HSE06 + spin-orbit coupling gives holes in HgAs2 (P-3m1) a maximum PF/τ at 300 K of 10 ×10¹⁰ W/(m K² s), a maximum PF/τ at 600 K of 24 ×10¹⁰ W/(m K² s) and a maximum PF/τ at 900 K of 37 ×10¹⁰ W/(m K² s).
r²SCAN+rVV10 gives lead metastannate (C2/m, #12) (+0.75% biaxial strain in the (001) plane) a distance from Sn to its farthest first-shell neighbor of 2.177 Å and a (001) out-of-plane strain of -0.542 %.
DFT (LDA) predicts that Ge2SiC (P-4m2) has a calculated energy gap of 0.0 eV.
MACE-MPA-0 (machine-learned potential) predicts that MgLa$_{2}$GeO$_{6}$ (C2/m, #12) has a lowest zone-center optical phonon frequency (negative if imaginary) of 66.86 cm^-1.
DFT (r2SCAN) gives Sb-121 Moessbauer spectrometry of HfZrCSb (P-6m2, #187) a mean isomer shift δ with respect to InSb of 0.46 mm/s.
DFT (r2SCAN) predicts that Ca$_{4}$ZnTa$_{3}$N$_{8}$ (R-3m, #166) has a spectral width of the hyperbolic regime of 0.00 eV and an avg. Im ε$_{inter}$ for λ from 800 to 2500 nm of 1.0.
r²SCANh gives Tl$_{2}$PbBr$_{2}$I$_{2}$ (C2/m, #12) a cell volume per atom of 39 A^3/atom.
DFT (r2SCAN) predicts that La2MgInN (P4/mmm) has an interband contribution to ε$_{2}$ at 0.5 eV of 37, an interband contribution to ε$_{2}$ at 0.75 eV of 20, an interband contribution to ε$_{2}$ at 1 eV of 23, an interband contribution to ε$_{2}$ at 1.25 eV of 22, an interband contribution to ε$_{2}$ at 1.5 eV of 18 and an interband contribution to ε$_{2}$ at 2 eV of 19.
r²SCAN shifted to the HSE06 gap gives AgHgPS4 (Pc) a calculated offset of the absorption onset above the band gap of 0.43 eV, a direct absorption edge (α = 10 μm⁻¹) of 3.19 eV, an α$_{dir}$(589 nm) of 0.00 per μm and an ideal solar conversion efficiency of a 0.5 micron thick PV cell without phonon-assisted absorption of 4.4 %.
DFT (r2SCAN) gives CuCdF$_{4}$ (I4/mcm, #140) a K/μ of 2.84, a P-wave velocity V$_{P}$ of 5.17 km/s, a speed of sound (transverse waves) of 2.53 km/s, a mean sound speed of 2.84 km/s, a Debye temperature of 368 K and a κ$_{ph}$,min of 1.1 W/mK.
hybrid DFT (HSE06) predicts that hole transport in NaDyS$_{2}$ (R-3m, #166) has a Seebeck coefficient at 300 K and a carrier concentration of 1e+18 cm⁻³ of 587 μV K⁻¹, a Seebeck coefficient at 300 K and a carrier concentration of 1e+19 cm⁻³ of 390 μV K⁻¹, a Seebeck coefficient at 300 K and a carrier concentration of 1e+20 cm⁻³ of 211 μV K⁻¹ and a Seebeck coefficient at 300 K and a carrier concentration of 1e+21 cm⁻³ of 92 μV K⁻¹.
hybrid DFT (HSE06) predicts that LiCrV(P$_{2}$O$_{7}$)$_{2}$ (P1, #1) has a largest sphere-integrated Cr moment magnitude of 2.44 Bohr magnetons and a largest sphere-integrated V moment magnitude of 0.80 Bohr magnetons.
DFT (r2SCAN) predicts that Co$_{3}$ZnIn$_{2}$ (P4/mmm, #123) has a first-neighbor distance r(Co–Zn) of 2.56 Å and a first-neighbor distance r(Co–In) of 2.69 Å.
r²SCAN shifted to the HSE06 gap predicts that Sr$_{11}$Ru$_{4}$O$_{24}$ (I4$_{1}$/a, #88) has an ordinary refractive index at 589 nm of 3.03 and a n (E ∥ c, λ = 589 nm) of 3.22.
r²SCAN+U predicts that NaTaVO$_{5}$ (C2/c, #15) has a tantalum 5d occupation number per atom of 2.3, a normalized first moment of the occupied Ta 5d projected density of states about the VBM of -5.78 eV, a vanadium 3d occupation number per atom of 3.0, a normalized first moment of the occupied V 3d projected density of states about the VBM of -4.17 eV, an oxygen 2p occupation number per atom of 4.9 and a normalized first moment of the occupied O 2p projected density of states about the VBM of -4.38 eV.
r²SCAN+rVV10, from the Fermi surface predicts that Cu$_{2}$Ag$_{2}$Sn (R-3m, #166) has an average Drude plasma frequency of 7.68 eV.
r²SCAN+rVV10 gives CsRb$_{2}$BP$_{2}$ (C2/c, #15) an E_above_hull of 1 meV per atom, an energy of cohesion of 3.20 eV atom⁻¹ and a density of 3.14 g/cm3.
Experimentally, TiSn2O4 (P42/mbc) has an optical gap of 1.5 eV (roughly, the onset of the photovoltage, at an unstated temperature, by surface photovoltage spectroscopy, on a powder) and a band gap of 1.5 eV (powder, surface photovoltage spectroscopy). hybrid DFT (HSE06) predicts that TiSn$_{2}$O$_{4}$ (P4$_{2}$/mbc, #135) has a calculated minimum direct band gap of 2.09 eV, a calculated electronic band gap E$_{g}$ with SOC included of 2.05 eV, a density of 5.38 g/cm3 and a decomposition energy ΔE$_{d}$ (compound minus competing phases) of 34 meV per atom.
r²SCAN+U+rVV10 predicts that Li2AgMnBr6 (P1) has a cell volume per atom of 24 A^3/atom.
DFT (r2SCAN) gives Ta$_{2}$FeCo$_{3}$Al$_{2}$ (Pn-3m, #224) a maximum on-site magnetic moment of 1.21 Bohr magnetons, a magnetisation μ$_{0M}$ of 0.34 T, an absolute spin polarisation at the Fermi level of 96 % and an energy gain of the FM state over the most stable alternative spin configuration of -11 meV per magnetic atom.
r²SCAN+U predicts that Tl$_{3}$PbNi$_{2}$F$_{9}$ (P-3m1, #164) has a cell volume per atom of 16 A^3/atom.
r²SCAN and r²SCAN+rVV10 predicts that calcium gluconate (C2, #5) (remark: signs depend on the cell's orientation) has an electronic term of the EO tensor element r$_{22}$ of 0.25 pm/V, an electronic term of the EO tensor element r$_{43}$ of 0.11 pm/V, an electronic term of the EO tensor element r$_{61}$ of 0.03 pm/V, an electronic term of the EO tensor element r$_{52}$ of -0.03 pm/V, an electronic term of the EO tensor element r$_{32}$ of 0.11 pm/V and an electronic term of the EO tensor element r$_{41}$ of -0.04 pm/V.
r²SCAN + spin-orbit coupling gives electrons as charge carriers in lucabindiite (KAs$_{4}$O$_{6}$Cl) a Seebeck coefficient at 300 K and a carrier concentration of 1e+18 cm⁻³ of -588 μV K⁻¹, a Seebeck coefficient at 300 K and a carrier concentration of 1e+19 cm⁻³ of -391 μV K⁻¹, a Seebeck coefficient at 300 K and a carrier concentration of 1e+20 cm⁻³ of -206 μV K⁻¹ and a Seebeck coefficient at 300 K and a carrier concentration of 1e+21 cm⁻³ of -84 μV K⁻¹.
DFT (r2SCAN) gives ScAu$_{2}$Zn (Fm-3m, #225) a cell volume per atom of 17 A^3/atom.
hybrid DFT (HSE06) predicts that Sr$_{2}$ScNbO$_{6}$ (P4/mbm, #127) has a formation energy per atom of -3.2 eV atom⁻¹.
DFT (r2SCAN) gives Sr4GeN4 (P21/c) (at 600 K) a lattice component of thermal conductivity (κ$_{l}$) of 1.2 W/mK, a κ$_{lat}$ without phonon-isotope scattering of 1.2 W/mK, a lattice contribution to the thermal conductivity with 100 nm grains of 1.1 W/mK, a lattice heat diffusivity of 0.55 mm²/s, a C$_{V}$/V of 2.16 MJ/(m³ K) and a mode-heat-capacity-weighted average anharmonic linewidth as a percentage of frequency of 6.1.
DFT (r2SCAN) gives Co6Al5Si (Cmmm) a V$_{zz}$(Si) of -0.34 ×10²¹ V/m² and an EFG asymmetry parameter η at the Si site of 0.37.
DFT (r2SCAN) predicts that TmCuMo2O8 (I-4) has a bulk modulus K of 104 GPa.
MACE-MPA-0 (machine-learned potential) predicts that PuIr$_{2}$Si$_{2}$ (P4/nmm, #129) (+2.25% uniaxial strain along [110]) (remark: not the ground state) has a cell volume per atom of 17 A^3/atom.
DFT (r2SCAN) predicts that Sr2PaN3 (Fddd) has a protactinium 6d occupation number per atom of 2.2, a normalized first moment of the occupied Pa 6d projected density of states about the VBM of -2.10 eV, a protactinium 5f occupation number per atom of 1.6, a normalized first moment of the occupied Pa 5f projected density of states about the VBM of -0.97 eV, a nitrogen 2p occupation number per atom of 4.2 and a normalized first moment of the occupied N 2p projected density of states about the VBM of -1.29 eV.
DFT-PBEsol gives Ti$_{3}$IrCo$_{2}$ (P-3m1, #164) (+2% uniaxial strain along [1-100]) a cell volume per atom of 14 A^3/atom.
r²SCAN+rVV10 gives the fergusonite GdNbO$_{4}$ (010)/trigonal CaMg$_{2}$As$_{2}$ (0001) interface a work of separation of 0.762 J m⁻², a shortest interatomic distance across the interface of 2.02 Å and an interfacial dipole of -0.354 eV.